Calculated properties

Formula & Space group & Method & Vibrational entropy at 298 K by HSE06 [J/(mol K)] & Harmonic heat capacity at 298 K by HSE06 [J/(mol K)] & Ratio of the lowest phonon gap's upper edge to its lower (1 if there is no gap) by HSE06 & Highest phonon at Γ without the LO shift by HSE06 [cm⁻¹] & Most imaginary phonon (negative, or 0 if there is none) by HSE06 [cm⁻¹] & Lowest optical phonon at Γ (negative if imaginary) by HSE06 [cm⁻¹] & experiment \\
\hline
SrY2O4 & Pnma & harmonic phonons in HSE06 (as a correction to r2SCAN's) & 158.9 & 145.6 & 1.09 & 623 & 0 & 68 & - \\
Sr₂TmTaO₆ & P2₁/c, no. 14 & harmonic phonons in HSE06 (as a correction to r2SCAN's) & 241 & 204 & 1.12 & 821 & 0 & 84 & - \\
VO & Pmmn & harmonic phonons in HSE06 (as a correction to r2SCAN's, with PBEsol+U's Born charges) & 33.8 & 39.0 & 1.16 & 479 & 0 & 197 & VO (B1, Fm-3m): standard entropy = 38.9 J/(mol K) (298 K); VO (Fm-3m): heat capacity = 45.4 J/(mol K) (298 K) \\
wurtz-stannite CdAg$_2$GeS$_4$ & - & harmonic phonons in HSE06 (as a correction to r2SCAN's) & 291.2 & 183.2 & 1.18 & 394 & 0 & 34 & - \\
SrCu2O2 & I41/amd & harmonic phonons in HSE06 (as a correction to r2SCAN's) & 150.0 & 106.5 & 1.78 & 604 & 0 & 68 & - \\
ZnCu$_2$GeTeS$_3$ & Cm & harmonic phonons in HSE06 (as a correction to r2SCAN's) & 264.8 & 184.0 & 1.21 & 370 & 0 & 72 & - \\
Al2SiO5 & Pnnm & harmonic phonons in HSE06 (as a correction to r2SCAN's) & 92.8 & 121.6 & 1.03 & 1122 & 0 & 102 & standard entropy = 93.22 J/(mol K) (andalusite, 298 K), heat capacity = 122.44 J/(mol K) (andalusite, 298 K) \\
α-quartz GeO$_2$ & - & harmonic phonons in HSE06 (as a correction to r2SCAN's) & 56.7 & 51.9 & 1.2 & 971 & 0 & 118 & standard entropy = 55.27 J/(mol K) (trigonal, C8 type, 298 K), heat capacity = 52.1 J/(mol K) (hexagonal), highest zone-centre phonon = 960 cm⁻¹ (Raman) \\